Formula & Space group & Case & Method & Result & experiment \\
\hline
Mg$_{5}$CuCl$_{12}$ & C2/m & - & r²SCAN+rVV10 shifted to the HSE06 gap & refractive index at 589 nm (at 46° from c) 1.68; refractive index at 589 nm (at 36° from a) 1.74; refractive index at 589 nm (along b) 1.77 & - \\
CaNiAl6 & P4/mmm & - & DFT (r2SCAN) & wavelength (dip in reflectance) 630 nm; reflectance (dip in reflectance) 49 % & - \\
Ca$_{3}$GeS$_{2}$(010) slab & Cmcm & - & DFT (r2SCAN) & surface energy 0.47 J/m2 & - \\
YbAu2Si2 & I4/mmm & - & DFT (r2SCAN) & states at the Fermi level per eV per atom of its element (Yb 5d) 0.32; states at the Fermi level per eV per atom of its element (Yb 4f) 0.87; states at the Fermi level per eV per atom of its element (Au 5d) 0.086; states at the Fermi level per eV per atom of its element (Si 3p) 0.23 & - \\
SnNa$_{2}$BrI$_{3}$ & I4mm & P = 1.5 GPa & GW (G0W0 from r²SCAN) & computed band gap 1.40 eV & - \\
Ccce AuSn4(010) on Fm-3m PbTe(100) & - & - & r²SCAN+rVV10 & shortest distance across 2.92 Å & - \\
Ba2AuPaTe5 & Cmc21 & - & r²SCAN+rVV10 & mean Bader basin volume (Ba) 28.2 Å³; mean Bader basin volume (Au) 26.7 Å³; mean Bader basin volume (Pa) 22.2 Å³; mean Bader basin volume (Te) 41.2 Å³ & - \\
actinium(III) oxide (Ac$_{2}$O$_{3}$) & P2$_{1}$/m & - & r²SCAN+rVV10 & volume 17.7 Å³/atom & Ac2O3 (P-3m1): volume = 18.16 Å³/atom (diffraction) \\
CdNa$_{6}$Cl$_{8}$ & Fm$\bar{3}$m & Cd vacancy, optimal growth conditions for forming the defect & r²SCAN with HSE06 band edges & formation energy with Fermi level at valence band top (charge +2) 3.33 eV; formation energy with Fermi level at valence band top (charge +1) 3.24 eV; formation energy with Fermi level at valence band top (charge -1) 4.82 eV; formation energy with Fermi level at valence band top (charge -2) 7.67 eV & - \\
AuCuSn & Imm2 & - & vdW-DF3-opt2 & density of states within about 0.4 eV of the Fermi level 0.343 states/eV per atom & - \\
potassium cobalt formate (KCo(HCO$_{2}$)$_{3}$) & C2/c & - & hybrid DFT (HSE06) & computed least direct gap 4.68 eV & - \\
Ge$_{3}$CO$_{8}$ & C2 & - & MS-PBEl & electron effective mass 0.67 m_e & - \\
RhZrSc$_{2}$ & Imm2 & - & DFT (r2SCAN) & states at the Fermi level per eV per atom of its element (Sc 3d) 0.67; states at the Fermi level per eV per atom of its element (Zr 4d) 0.95; states at the Fermi level per eV per atom of its element (Rh 4d) 0.27 & - \\
vacancy-ordered double perovskite cesium hexaiodotellurate & - & based on the r²SCAN-rVV10 crystal structure & HSE06 with spin-orbit coupling & computed band gap 1.61 eV & band gap = 1.5 eV (indirect) \\
MoNdBa$_{2}$O$_{6}$ & C2/m & - & r²SCAN+U & bulk modulus 135 GPa & - \\
Sn$_{2}$La$_{4}$Ca$_{2}$ON & I4/mmm & - & hybrid DFT (HSE06) & elastic constant C33 107.6 GPa; elastic constant C44 50.72 GPa; Poisson's ratio (Hill average) 0.243; longitudinal speed of sound in a polycrystal 4.621 km/s; transverse speed of sound in a polycrystal 2.694 km/s; elastic Debye temperature 303.5 K & - \\
OsLaGe$_{3}$ & I4mm & - & DFT (r2SCAN) & mean Bader charge (La) 1.59 e; mean Bader charge (Os) -1.03 e; mean Bader charge (Ge) -0.19 e & - \\
GaAl7N8 & Cm & - & DFT (r2SCAN) & gap slope with pressure 40.7 meV/GPa; computed gap slope with log volume -8.51 eV; hydrostatic bulk modulus 209 GPa & - \\
AuPdS$_{2}$ & R$\bar{3}$m & - & DFT (r2SCAN) & sizes of spin moments (with spin-orbit coupling, Pd) 0.24 μB & - \\
TiP$_{2}$Se$_{6}$ & R3 & T = 300 K & r²SCAN+rVV10 & cubic forces at classical thermal displacements percent of harmonic 17; four phonon percent of heat carrying phonons scattering 6; tunnelling percent of conductivity 1 & - \\
Fe4Te3Se & P1 & - & r²SCAN+rVV10 & bulk modulus 23 GPa & - \\
P4/nmm ThOTe(001) on Pm-3m BaSnO3(100) & - & - & r²SCAN+rVV10 & work of separation 0.50 J/m²; shortest distance across 3.14 Å; interface dipole -0.95 eV & - \\
ordered CuAlTe$_{1.5}$S$_{0.5}$ & C2 & - & DFT (r2SCAN) & static dielectric constant 9.9 & - \\
Sn$_{2}$Ga$_{4}$NiLa$_{2}$ & I4/mmm & - & DFT (r2SCAN) & states at the Fermi level per eV per atom of its element (La 5d) 0.43; states at the Fermi level per eV per atom of its element (La 4f) 0.14; states at the Fermi level per eV per atom of its element (Ni 3d) 0.63; states at the Fermi level per eV per atom of its element (Ga 4s) 0.094; states at the Fermi level per eV per atom of its element (Ga 4p) 0.21; states at the Fermi level per eV per atom of its element (Sn 5s) 0.064 & - \\